Q: What does HSE06 give for Re2O4Cl5 (P-1)?
A: The theoretical band gap is 2.27 eV.

Q: What does HSE06 give for kesterite SnZnCu2Se4 (I-4, No. 82) (under biaxial strain of +2.25% in the (110) plane)?
A: The theoretical band gap is 0.63 eV.
Experiment gives unstrained SnZnCu2Se4 (I-4) a band gap of 1.05 eV (single crystal, electrolyte electroreflectance).

Q: What does HSE06 give for BaSb4O6 (P4/mmm, No. 123)?
A: The theoretical band gap is 0.00 eV.

Task: estimate the r²SCAN+rVV10 result for LaSb3 (C2/m, No. 12).
Answer: theoretical band gap 0.00 eV

Q: What does rVV10 give for MoW2S6 (Cm, No. 8) (+2.4% (001) biaxial strain, out-of-plane dimension fixed)?
A: The theoretical band gap is 0.85 eV.

Task: estimate the sX-LDA result for Ti2TaC (Cmmm, No. 65).
Answer: theoretical band gap 0.00 eV

Q: What does HSE06 give for Yb2H3Br (P-3m1, No. 164) (same cell size and shape as Eu2H3Br) (remark: 4f levels left out)?
A: The theoretical band gap is 2.58 eV.

Q: What does HSE06 give for FeBaO3 (Pm-3m, No. 221) (under biaxial strain of -2.25% in the (001) plane)?
A: The theoretical band gap is 0.00 eV.

Q: What does HSE06 give for the (1 0 0) face of Zr3N2 (Immm, No. 71) (film 9.8 angstroms in thickness)?
A: The theoretical band gap is 0.00 eV.

Task: estimate the HSE06 result for Sr3CrSb2O9 (P-3m1).
Answer: theoretical band gap 0.00 eV

Q: What does HSE06 give for SrCuMgGaS4 (P31)?
A: The theoretical band gap is 3.13 eV.

Task: estimate the LDA result for cubic TaBiBa2O6.
Answer: theoretical band gap 2.55 eV
As measured, TaBiBa2O6 (R-3) has a band gap of 3.2 eV (film, 40 nm, optical absorption).

Task: estimate the HSE06 result for NbZrTa2Si2 (I4mm).
Answer: theoretical band gap 0.00 eV

Q: What does HISS give for HfScN2 (P6_3/mmc, No. 194)?
A: The theoretical band gap is 0.00 eV.

Task: estimate the HSE06 result for Nb8LiO10 (I4_1/amd, No. 141).
Answer: theoretical band gap 0.00 eV

Q: What does HSE06 give for C28H28MnN6O12 (P-1, No. 2)?
A: The theoretical band gap is 2.91 eV.

Q: What does HSE06 give for W3Hf5O19 (C2, No. 5)?
A: The theoretical band gap is 3.82 eV.

Task: estimate the HSE06 result for CrVN (P31m, No. 157) (1:1 superlattice).
Answer: theoretical band gap 0.00 eV

Task: estimate the HSE06 result for Ru4AuGa5 (P4/mmm).
Answer: theoretical band gap 0.00 eV

Task: estimate the HSE06 result for Mn5Li4O10 (P-1, No. 2).
Answer: theoretical band gap 2.70 eV

Task: estimate the HSE06 result for Ni3Rb8O8 (C2/m, No. 12).
Answer: theoretical band gap 2.70 eV

Q: What does r²SCAN+rVV10 give for CeAgNa2Cl8 (P-1, No. 2)?
A: The theoretical band gap is 0.63 eV.

Task: estimate the HISS+SOC result for TiNi2 (Fd-3m).
Answer: theoretical band gap 0.00 eV

Q: What does r2SCAN give for ordered Ga0.375Al0.625P0.125As0.875 (Pm, No. 6) (-1.6% uniaxial strain parallel to [001])?
A: The theoretical band gap is 1.41 eV.

Task: estimate the optB86b-vdW result for ordered SrAuGe0.5Si0.5 (P4mm, No. 99) (same cell size and shape as Sr2Rh2GeSi) (remark: doubtful: it relaxed to a cell whose proportions differ from the given one's by over 8%).
Answer: theoretical band gap 0.00 eV

Q: What does HSE06 give for Fe6ZrGe4 (R-3m, No. 166)?
A: The theoretical band gap is 0.00 eV.

Q: What does HSE06 give for SiAs4Te7 (P-3m1, No. 164)?
A: The theoretical band gap is 0.33 eV.

Task: estimate the DD-PBE0 result for theta-Al2O3 (+1.6% uniaxial strain parallel to [100]).
Answer: theoretical band gap 7.94 eV
In experiments on unstrained Al2O3 (θ, C2/m), the band gap is 7.4 eV.

Q: What does rev-vdW-DF2 give for CuMgO2 (Cmme, No. 67)?
A: The theoretical band gap is 0.00 eV.

Q: What does HSE06 give for the (1 1 0) face of Cs2SeCl6 (Fm-3m, No. 225) (film 7.3 angstroms in thickness)?
A: The theoretical band gap is 3.81 eV.

Q: What does HSE06 give for tetragonal perovskite TiSnO3?
A: The theoretical band gap is 2.23 eV.
As measured, TiSnO3 (R-3) has a band gap of 1.82 eV (powder, diffuse reflectance).

Task: estimate the HSE06 result for La5SiTe4 (I4/m, No. 87).
Answer: theoretical band gap 0.00 eV